Computed values

Calculations on cubic Pt3Zn2O8 [P4_332] (temperature: 300) with Boltzmann equation in PET-MAD, on a structure that the potential relaxed and DFT didn't yield a coherence (tunnelling) conductivity normalised to total κ_L at room temperature (BTE, MLIP force constants) of 1.91 %, a Γ_4ph/Γ_total of heat-carrying modes (300 K, BTE, ML potential) of 3.3 %, a Λ_50 at room temperature (phonon BTE, MLIP) of 211.8 nm, a BTE-calculated a-axis lattice thermal conductivity κ_L at room temperature using a machine learning potential (MLP) of 14.47 W/mK, a bb component of the lattice thermal conductivity tensor at room temperature (BTE with MLIP force constants) of 14.47 W/mK and a MLIP-based BTE lattice thermal conductivity along c at room temperature of 14.47 W/mK.

With Boltzmann equation in PET-MAD, on a structure that the potential relaxed and DFT didn't, we obtain for hexagonal Mo3IrLiO8 [P6_3mc] (temperature: 300) a coherence (tunnelling) conductivity normalised to total κ_L at room temperature (BTE, MLIP force constants) of 1.40 %, a Γ_4ph/Γ_total of heat-carrying modes (300 K, BTE, ML potential) of 2.5 %, a Λ_50 at room temperature (phonon BTE, MLIP) of 99.9 nm, a BTE-calculated a-axis lattice thermal conductivity κ_L at room temperature using a machine learning potential (MLP) of 20.24 W/mK, a bb component of the lattice thermal conductivity tensor at room temperature (BTE with MLIP force constants) of 20.24 W/mK and a MLIP-based BTE lattice thermal conductivity along c at room temperature of 14.38 W/mK.

Calculations on monoclinic VGaMgO5H2 [C2/m] (temperature: 300) with Boltzmann equation in PET-OMat, on a structure that the potential relaxed and DFT didn't yield a coherence (tunnelling) conductivity normalised to total κ_L at room temperature (BTE, MLIP force constants) of 7.09 %, a Γ_4ph/Γ_total of heat-carrying modes (300 K, BTE, ML potential) of 20.4 %, a Λ_50 at room temperature (phonon BTE, MLIP) of 20.0 nm, a BTE-calculated a-axis lattice thermal conductivity κ_L at room temperature using a machine learning potential (MLP) of 5.56 W/mK, a bb component of the lattice thermal conductivity tensor at room temperature (BTE with MLIP force constants) of 14.77 W/mK and a MLIP-based BTE lattice thermal conductivity along c at room temperature of 4.71 W/mK.

Calculations on triclinic copper(II) orthovanadate [P-1] (temperature: 300) with Boltzmann equation in PET-MAD, on a structure that the potential relaxed and DFT didn't yield a coherence (tunnelling) conductivity normalised to total κ_L at room temperature (BTE, MLIP force constants) of 27.51 %, a Γ_4ph/Γ_total of heat-carrying modes (300 K, BTE, ML potential) of 14.2 %, a Λ_50 at room temperature (phonon BTE, MLIP) of 7.3 nm, a BTE-calculated a-axis lattice thermal conductivity κ_L at room temperature using a machine learning potential (MLP) of 2.06 W/mK, a bb component of the lattice thermal conductivity tensor at room temperature (BTE with MLIP force constants) of 1.48 W/mK and a MLIP-based BTE lattice thermal conductivity along c at room temperature of 1.94 W/mK.

When CaO (rock salt, Fm-3m) is measured, the thermal conductivity is 29 W/(m K) (293 K). Calculations on cubic calcia [Fm-3m] (temperature: 300) with Boltzmann equation in PET-MAD, on a structure that the potential relaxed and DFT didn't yield a coherence (tunnelling) conductivity normalised to total κ_L at room temperature (BTE, MLIP force constants) of 0.53 %, a Γ_4ph/Γ_total of heat-carrying modes (300 K, BTE, ML potential) of 11.4 %, a Λ_50 at room temperature (phonon BTE, MLIP) of 28.8 nm, a BTE-calculated a-axis lattice thermal conductivity κ_L at room temperature using a machine learning potential (MLP) of 25.96 W/mK, a bb component of the lattice thermal conductivity tensor at room temperature (BTE with MLIP force constants) of 25.96 W/mK and a MLIP-based BTE lattice thermal conductivity along c at room temperature of 25.96 W/mK.

Calculations on tetragonal BiLa2Sb [P4/mmm] (temperature: 300) with Boltzmann equation in PET-MAD, on a structure that the potential relaxed and DFT didn't yield a coherence (tunnelling) conductivity normalised to total κ_L at room temperature (BTE, MLIP force constants) of 0.86 %, a Γ_4ph/Γ_total of heat-carrying modes (300 K, BTE, ML potential) of 26.5 %, a Λ_50 at room temperature (phonon BTE, MLIP) of 33.5 nm, a BTE-calculated a-axis lattice thermal conductivity κ_L at room temperature using a machine learning potential (MLP) of 7.61 W/mK, a bb component of the lattice thermal conductivity tensor at room temperature (BTE with MLIP force constants) of 7.61 W/mK and a MLIP-based BTE lattice thermal conductivity along c at room temperature of 6.46 W/mK.

With Boltzmann equation in PET-OMAD, on a structure that the potential relaxed and DFT didn't, we obtain for AlVO4 [Cmcm] (temperature: 300) a coherence (tunnelling) conductivity normalised to total κ_L at room temperature (BTE, MLIP force constants) of 1.70 %, a Γ_4ph/Γ_total of heat-carrying modes (300 K, BTE, ML potential) of 4.0 %, a Λ_50 at room temperature (phonon BTE, MLIP) of 45.5 nm, a BTE-calculated a-axis lattice thermal conductivity κ_L at room temperature using a machine learning potential (MLP) of 23.89 W/mK, a bb component of the lattice thermal conductivity tensor at room temperature (BTE with MLIP force constants) of 21.63 W/mK and a MLIP-based BTE lattice thermal conductivity along c at room temperature of 19.66 W/mK.

In the lab, CuInTe2 (I-42d) shows a thermal conductivity of 4.9 W/(m K) (chalcopyrite, 300 K) and a thermal conductivity of 5.9 W/(m K) (300 K, less the electrons' part, lattice part). With Boltzmann equation in PET-MAD, on a structure that the potential relaxed and DFT didn't, we obtain for tetragonal copper indium ditelluride [I-42d] (temperature: 300) a coherence (tunnelling) conductivity normalised to total κ_L at room temperature (BTE, MLIP force constants) of 1.61 %, a Γ_4ph/Γ_total of heat-carrying modes (300 K, BTE, ML potential) of 18.8 %, a Λ_50 at room temperature (phonon BTE, MLIP) of 142.6 nm, a BTE-calculated a-axis lattice thermal conductivity κ_L at room temperature using a machine learning potential (MLP) of 8.72 W/mK, a bb component of the lattice thermal conductivity tensor at room temperature (BTE with MLIP force constants) of 8.72 W/mK and a MLIP-based BTE lattice thermal conductivity along c at room temperature of 8.31 W/mK.

In experiments on AgInSe2 (I-42d), the thermal conductivity is 3 W/(m K) (chalcopyrite, 300 K) and the thermal conductivity is 3 W/(m K) (298 K). Calculations on tetragonal silver indium diselenide [I-42d] (temperature: 300) with Boltzmann equation in PET-MAD, on a structure that the potential relaxed and DFT didn't yield a coherence (tunnelling) conductivity normalised to total κ_L at room temperature (BTE, MLIP force constants) of 18.90 %, a Γ_4ph/Γ_total of heat-carrying modes (300 K, BTE, ML potential) of 43.6 %, a Λ_50 at room temperature (phonon BTE, MLIP) of 11.1 nm, a BTE-calculated a-axis lattice thermal conductivity κ_L at room temperature using a machine learning potential (MLP) of 0.66 W/mK, a bb component of the lattice thermal conductivity tensor at room temperature (BTE with MLIP force constants) of 0.66 W/mK and a MLIP-based BTE lattice thermal conductivity along c at room temperature of 0.68 W/mK.